Computed values

## Na2Au [I4/mcm]
DFT-r2SCAN results
mass per unit volume: 5.39 g cm⁻³
energy relative to competing phases: -13 meV per atom
cohesion energy: 2.14 eV/atom
DOS at the Fermi level: 0.29 per eV per atom

## O3-LiCoO2
DFT-PBEsol results
conduction-band effective mass: 1.53 m0

## tetragonal Cr3PtN [P-4m2]
r²SCAN+rVV10 results
heat of formation: -0.5 eV/atom

## CsBaLuF6 [R3]
r²SCAN, of the electrons alone, at long wavelengths results
refractive index: 1.425
Δn: 0.001

## NiF3 [R-3]
r²SCAN+U results
mass per unit volume: 4.49 g cm⁻³
energy relative to competing phases: -97 meV per atom

## TeO2 [Pnma]
DFT-HSE06 results
calculated direct band gap: 4.38 eV
measured: TeO2 (alpha-TeO2 (paratellurite), P41212): smallest direct gap 3.79 eV (powder, diffuse reflectance spectroscopy)

## ZrMoO5 [Pmn21]
DFT-PBEsol results
remark: doubtful
harmonic mean of the directional hole effective masses: 3.102 m0

## triclinic RbSb(CO3)F2 [P1]
DFT-r2SCAN results
net magnetic moment μ: 0.0 μB/atom

## monoclinic CsNb2HO5 [P2]
DFT-HSE06 results
calculated band gap: 2.9 eV

## hexagonal MnP [P63/mmc]
DFT-r2SCAN results
net transport spin polarization along the majority-spin direction: 0.0 %
smallest unscreened plasma frequency for any polarisation direction: 2.79 eV
largest plasma energy ħω_p along any direction: 2.93 eV
product of bulk resistivity and electron mean free path: 19.6 10⁻¹⁶ Ω m²
ρλ along the best axis: 17.6 10⁻¹⁶ Ω m²
highest ρλ among the transport axes: 20.7 10⁻¹⁶ Ω m²

## hexagonal TiOsSi [P-62m]
DFT-r2SCAN results
modulus of rigidity: 112 GPa
Young modulus: 291 GPa

## hexagonal Zr3Ti3Si2B [P-62m]
DFT-PBE results
net magnetic moment μ: 0.0 μB/atom

## trigonal In2AlN3 [P-3m1], +2.4% strain applied along the [0001] axis
DFT-PBEsol results
average volume per atom: 11 Å^3/atom

## orthorhombic LaAgAu [Pnma]
DFT-r2SCAN results
modulus of rigidity: 22 GPa
Young modulus: 60 GPa

## gamma-CuI
PET-OMAD-S (machine-learned potential) results
νH: 0.359
longitudinal sound speed in the polycrystalline material: 3.395 km/s
transverse sound velocity vt of the polycrystalline aggregate: 1.593 km/s
Debye temperature from elastic constants: 179.2 K
measured: longitudinal speed of sound 2.797 km/s (zincblende, single crystal, 300 K, Hill average of single-crystal constants, ultrasonic pulse), Debye temperature 181 K (zincblende)

## triclinic AlIn3Se4 [P1], freestanding sheet, 2-layer-thick film
r²SCAN+D3(BJ) results
cleavage energy: 0.4 J/m²

## cubic CsAu [Pm-3m], ε_biax = +2.4% in the (110) plane
AM05 results
energy relative to the unstrained structure: 3.856 meV per atom
mean in-plane normal stress in the tension-positive convention: 0.651 GPa

## Cs2Rb2HgO2 [P3m1]
DFT-r2SCAN results
average volume per atom: 32 Å^3/atom

## C [Fd-3m], at 12 GPa
GW (G0W0 from LDA) results
calculated band gap: 5.7 eV
measured: C (diamond, Fd-3m) at ambient pressure: band gap 5.33 eV (indirect)

## tetragonal SrRhSi3 [I4mm]
DFT-r2SCAN results
modulus of rigidity: 51 GPa
Young modulus: 132 GPa

## C15 LuFe2
DFT-r2SCAN results
average volume per atom: 16 Å^3/atom

## tetragonal LiSi8 [I-42m]
DFT-r2SCAN results
net magnetic moment μ: 0.0 μB/atom

## ZnO, ε_biax = +0.8% in the (0001) plane
PET-MAD-S 1.6 (machine-learned potential) results
lattice thermal conductivity at 300 K, averaged over x, y and z: 53.93 W/(m·K)
phonon thermal conductivity κph in the plane normal to c at 300 K: 50.32 W/(m·K)
lattice thermal conductivity κL along c at 300 K: 61.15 W/(m·K)
orientation-averaged phonon thermal conductivity at 300 K for isotopically pure material: 60.20 W/(m·K)
measured: unstrained ZnO (P63mc): thermal conductivity 42 W/(m K) (in the basal plane, 295 K, time-domain thermoreflectance), thermal conductivity 54 W/(m K) (single crystal, along c, 300 K); unstrained ZnO (wurtzite, P63mc): thermal conductivity 0.54 W/(cm K) (300 K)

## B2 MgLa [Pm-3m]
MACE-MPA-0 (machine-learned potential) results
modulus of rigidity (Hill average): 22.78 GPa
VRH-averaged elastic modulus E: 57.06 GPa
c11: 54.11 GPa
c12: 30.49 GPa
c44: 35.31 GPa
νH: 0.252

## rhombohedral TaTiC2 [R-3m]
PET-OMAD-S (machine-learned potential) results
modulus of rigidity (Hill average): 163.4 GPa
VRH-averaged elastic modulus E: 405.6 GPa
c11: 472.8 GPa
c12: 139.9 GPa
c13: 173.2 GPa
c33: 432.5 GPa

## CeN [Fm-3m]
DFT-r2SCAN results
mass per unit volume: 7.81 g cm⁻³
energy relative to competing phases: -166 meV per atom
cohesion energy: 6.08 eV/atom
DOS at the Fermi level: 0.88 per eV per atom
measured: density 7.89 g/cm³ (cubic, 298 K), cohesive energy 293 kcal/mol (six-coordinate structure)

## monoclinic KTl2ZnCl5 [P21]
r²SCAN+rVV10 results
calculated direct band gap: 3.68 eV

## Li3Al2GaO6 [C2/m], (010) surface, 8.5 Å film
HSE06@PBE results
calculated band gap: 5.1 eV

## monoclinic In3Ga3Se2Te4 [Cm], freestanding sheet, layer count 1
r²SCAN+D3(BJ) results
cleavage energy: 0.2 J/m²

## tetragonal Cs2AgGeBr4Cl2 [I4/mmm]
r²SCAN with the coupling to phonons results
Sommerfeld constant γ from r2SCAN: 8.02 mJ/(mol K²)

## tetragonal Cs2Po [P42/mnm]
DFT-HSE06 results
calculated band gap: 1.7 eV

## GaN with 5% AlN, doped with 10^16.65 cm⁻³ Mg, grown at 1050 °C with anion share 1
VASP (PBEsol) results
thermal ionisation energy of the acceptor: 0.219 eV